formula, source, unit cell volume
"ErCoSn (Pnma, Z = 4, diffraction)", measured, "237.8 Å³, or 19.81 Å³ per atom"
"HgPd (P4/mmm, Z = 1, diffraction)", measured, "33.82 Å³, or 16.91 Å³ per atom"